Simulation summary

RbBi2 [Fd-3m]
functional: r²SCAN
longitudinal speed of sound: 2.44 km/s
transverse speed of sound: 1.15 km/s
Debye temperature: 115 K
lab value: Debye temperature = 127 K (single crystal, calorimetric, low-temperature specific heat)

Cs₂Ce₂PuSe₆ [#12]
functional: r2SCAN+rVV10
states at the Fermi level: 1.23 per eV per atom